[RS-DDH] MgZnO₂ [No. 166], strained +1.8% in shear between [0001] and [112̄0]: theoretical min. direct gap = 5.510 eV [experiment: MgZnO2 (alloy, P63mc): band gap 4.5 eV (film)]
[r²SCAN] NpFe₄Al₈ [No. 139]: interband part of Im ε(ω) at a photon energy of 0.5 eV = 51, interband part of Im ε(ω) at a photon energy of 0.75 eV = 45, interband part of Im ε(ω) at a photon energy of 1 eV = 35, interband part of Im ε(ω) at a photon energy of 1.25 eV = 33, interband part of Im ε(ω) at a photon energy of 1.5 eV = 31, interband part of Im ε(ω) at a photon energy of 2 eV = 24
[PBEsol+D3] alpha-calcium fluoride, starting from the Immm structure: average volume per atom = 13.1 Å3/atom [experiment: volume 13.50 Å³/atom (100 K, diffraction)]
[r²SCAN] BaMg2Ir [Cmcm]: bare intraband plasma frequency ħω_p = 3.67 eV, smallest principal Drude plasma energy ħω_p = 3.15 eV, lowest plasmon excitation energy = 7.74 eV, Q_LSP (−ε′/ε″) at 633 nm = 0.25, solar absorptivity of the opaque material = 45 %, luminous transmittance T_lum for a 10 nm thin film = 33 %
[HSE] CdPbP2 [P-4m2]: electronic DOS in a window of about ±0.2 eV centered on the Fermi energy = 0.025 states/eV per atom
[GGA-PBEsol] ScCuSe₂(112̄0) [No. 156], film thickness 7.8 Å: theoretical E_g = 1.22 eV
[RPBE] HfPt₆Sn(112) [No. 123]: ΔE_H (RPBE) = -0.52 eV, ΔE_S (RPBE) = -1.63 eV, hydrogen adsorption energy minus sulfur adsorption energy calculated with the RPBE functional = 1.11 eV
[DFT-LDA] Pb₂ZrSnO₆ [No. 6], biaxially strained by +1.5% in the (001) plane: theoretical min. direct gap = 2.171 eV
[r²SCAN+rVV10] RbAg2TeCl8 [P-1]: magnitude of the Ag spin magnetic moment with spin-orbit coupling = 0.16 Bohr magnetons
[r²SCAN] C54-titanium disilicide, dilute B on the Si site (B_Si) (remark: with a chemical potential of 0.0 eV for the replaced atom): E_sol relative to the pure solute element = 1.78 eV
[r²SCAN+rVV10] pyrite CoS₂(100) grown on tetragonal Sr₂ZnN₂(001) (remark: this method failed a lab check: work of separation): W_sep = 0.77 J m⁻²
[r²SCAN] Y₃Rh₃Zn [No. 63]: interband part of Im ε(ω) at a photon energy of 0.5 eV = 51, interband part of Im ε(ω) at a photon energy of 0.75 eV = 41, interband part of Im ε(ω) at a photon energy of 1 eV = 32, interband part of Im ε(ω) at a photon energy of 1.25 eV = 25, interband part of Im ε(ω) at a photon energy of 1.5 eV = 22, interband part of Im ε(ω) at a photon energy of 2 eV = 19
[DFT-LDA] NbWTe₄ [No. 8]: electronic DOS in a window of about ±0.2 eV centered on the Fermi energy = 0.546 states/eV per atom
[r²SCAN] Ag₃Zn₇ [No. 12]: real part ε_1 of the complex permittivity for 633 nm light = -23, imaginary part of the dielectric function at 633 nm = 20
[r²SCAN] Au₅Si₂Bi₂ [No. 2]: elastic constant C24 = -3.8 GPa, elastic constant C25 = 1.4 GPa, elastic constant C26 = 1.0 GPa, elastic constant C34 = 16.8 GPa, elastic constant C35 = 1.6 GPa, elastic constant C36 = 2.1 GPa
[MS2] AlGaTe2 [P4/mmm]: electronic DOS in a window of about ±0.4 eV centered on the Fermi energy = 0.346 states/eV per atom